| Crystal | Space group | System | Functional | Remark | Result | lab value |
|---|---|---|---|---|---|---|
| monoclinic InSe | - | 2D sheet, 1-layer slab | PBE+D3(BJ) | - | energy of cleavage 0.47 J m-2 | - |
| hexagonal MnFeP | P-62m | double counting: fixed, kelvin: 600 | PBEsol+DMFT at 600 K with a fixed double counting, paramagnetic | - | gap in the paramagnetic DMFT spectral function 0.0 eV; maximum persistent local magnetic moment along one axis in the paramagnetic state (DMFT) 2.8 μB; largest instantaneous local magnetic moment along one axis from DMFT 3.10 μB | - |
| tetragonal AlBAs2 | P-4m2, no. 115 | at 4 gigapascals | GGA-PBEsol | - | lowest zone-centre optic mode frequency (negative when imaginary) 109.3 cm-1; mean phonon thermal conductivity κph at a temperature of 300 K 82.06 W/(m·K); lattice thermal conductivity κ⊥ (normal to c) at 300 K 90.76 W/(m·K); κL,c(300 K) 64.66 W/(m·K); direction-averaged lattice contribution to the thermal conductivity at 300 K with every element isotopically pure 83.14 W/(m·K) | - |
| NaMgAs | P4/nmm | - | GGA-PBE | - | mass per unit volume 2.89 g/cc; energy of cohesion 2.49 eV atom⁻¹ | - |
| EuCd2Sb2 | P-3m1 | - | RPBE | doubtful | density of states within about 0.4 eV of the Fermi energy 0.065 states/eV per atom; spin polarization P close to the Fermi level 34.97 % | - |
| tetragonal HfRuNiSi2 | I-4m2, no. 119 | - | PET-OMAD-S (machine-learned potential) | - | V/N 14.1 Å³ per atom | - |
| inverse spinel Mn2FeO4 | Imma | double counting: following, kelvin: 600 | PBEsol+DMFT at 600 K, paramagnetic | - | gap in the paramagnetic DMFT spectral function 2.0 eV; maximum persistent local magnetic moment along one axis in the paramagnetic state (DMFT) 4.8 μB; largest instantaneous local magnetic moment along one axis from DMFT 4.80 μB | - |
| orthorhombic SmCoGe2 | Cmcm, no. 63 | - | r2SCAN, harmonic | - | frequency of the lowest-lying optic mode at the Brillouin-zone centre (r²SCAN, imaginary taken as negative) 51 cm-1; highest Γ-point phonon frequency without LO-TO splitting (r2SCAN) 308 cm-1; r2SCAN minimum phonon frequency ω_min over cell-doubling modes (< 0 if imaginary) 37 cm-1; wavenumber of the largest imaginary mode at the r²SCAN level (written as negative, 0 if absent) 0 cm-1; maximum phonon wavenumber at the r2SCAN level 308 cm-1; avg. phonon freq. (DFT, r2SCAN) 160 cm-1 | - |
| perovskite MnTiO3 | - | - | r²SCAN | - | formation energy per atom -2.77 eV atom⁻¹ | MnTiO3 (R-3): formation enthalpy -1354 kJ/mol (298 K) |
| Si3O5(OH)2 | C2 | - | r2SCAN+rVV10 | - | mass per unit volume 2.37 g/cc; formation energy ΔEcp relative to the most competing phases 24 meV per atom; energy of cohesion 5.79 eV atom⁻¹ | Si3O5(OH)2 (silhydrite): density 2.14 g/cm³ |
| orthorhombic Ca2Rh5B4 | Fmmm, no. 69 | - | r²SCAN | - | V/N 13.6 Å³ per atom | volume 13.54 Å³/atom (diffraction) |
| monoclinic Au2IBr | C2/m, no. 12 | - | r2SCAN+rVV10 | - | mass per unit volume 8.29 g/cc; formation energy ΔEcp relative to the most competing phases 29 meV per atom; energy of cohesion 2.64 eV atom⁻¹ | - |
| alpha-GeSe | - | - | DFT-LDA | - | Voigt–Reuss–Hill shear modulus 23.54 GPa; isotropic Young's modulus in the Voigt–Reuss–Hill (VRH) scheme 58.76 GPa; ν (Hill average) 0.248 | - |
| zincblende GaN | F-43m, no. 216 | - | PBE+D3(BJ) | - | V/N 11.9 Å³ per atom | GaN (P63mc): volume 11.52 Å³/atom (diffraction) |
| cubic PaC | Fm-3m, no. 225 | - | r²SCAN | - | shear modulus of elasticity 85 GPa; modulus of elasticity in tension 220 GPa | - |
| Ti2TaRu3 | P4/mmm | - | PET-OMat-S (machine-learned potential) | - | lowest zone-centre optic mode frequency (negative when imaginary) 92.36 cm-1 | - |
| tetragonal Li2MgTiO4 | I-4, no. 82 | - | r²SCAN | - | static dielectric constant 6.7 | Li2MgTiO4 (Fm-3m): static permittivity 17.25 (ceramic, at microwave frequency) |
| rutile GeO2 | - | under biaxial strain of +1.5% in the (001) plane, other dimensions fixed | GGA-PBEsol | - | energy relative to the unstrained structure 5.528 meV per atom; average of the two in-plane principal stresses (tension taken as positive) 6.135 GPa | - |
| cubic ZrTc2 | Fd-3m, no. 227 | - | r²SCAN | - | mass per unit volume 9.35 g/cc; formation energy ΔEcp relative to the most competing phases 25 meV per atom; energy of cohesion 6.40 eV atom⁻¹; D(EF) 1.18 per eV per atom | - |
| trigonal TlCu3S2 | P-3m1, no. 164 | - | r2SCAN+rVV10 | - | formation energy per atom -0.24 eV atom⁻¹ | TlCu3S2 (C2/m): formation enthalpy -145.8 kJ/mol (298 K, EMF) |
| TbAgTe2 | P-421m | - | r²SCAN | - | mass per unit volume 7.23 g/cc; formation energy ΔEcp relative to the most competing phases 3 meV per atom | - |
| tetragonal KSb4F13 | I4/m, no. 87 | - | r2SCAN+D3 | - | formation energy per atom -2.54 eV atom⁻¹ | - |
| rutile SnO2 | P4_2/mnm, no. 136 | under biaxial strain of +3% in the (001) plane | mBJ | - | hole effective mass (harmonic mean over directions) 1.865 mₑ | - |
| hexagonal Li3P | - | under biaxial strain of +1% in the (11-20) plane | GGA-PBEsol | - | ν (Hill average) 0.159; polycrystalline longitudinal elastic wave velocity vl 7.552 km/s; transverse elastic wave velocity in the polycrystal 4.810 km/s; θD from elastic constants 644.7 K | - |